Reported measurements

[measured] C8H9BrN2O4 (P-1, 48 atoms per cell, 100 K, diffraction): unit-cell volume = 502 Å³
[measured] Mg3B7O13Cl (cubic high-temperature boracite, F-43c, Z = 8, high-temperature form): unit-cell volume = 1770 Å³
[measured] YOs2 (MgZn2 type, P63/mmc, 12 atoms per cell): unit-cell volume = 214 Å³
[measured] Cs (bcc, Im-3m, 2 atoms per cell): unit-cell volume = 223 Å³
[measured] Nb3Sn (Pm-3n, Z = 2, diffraction): unit-cell volume = 149 Å³
[measured] Fe3P (I-4, 32 atoms per cell, 295 K, powder X-ray diffraction): unit-cell volume = 369 Å³
[measured] ZnTeMoO6 (P21212, Z = 2, 293 K, diffraction): unit-cell volume = 237 Å³
[measured] C8H5Br6 (P-1, Z = 2, 298 K, diffraction): unit-cell volume = 659 Å³
[measured] Co2Gd (Fd-3m, Z = 8, powder, 295 K, X-ray diffraction): unit-cell volume = 382 Å³
[measured] LaRuPO (P4/nmm, Z = 2, powder): unit-cell volume = 138 Å³
[measured] CoTe (NiAs type, P63/mmc, Z = 2, composition may deviate from nominal): unit-cell volume = 70 Å³
[measured] Au4Mn (D1a, I4/m, 10 atoms per cell): unit-cell volume = 168 Å³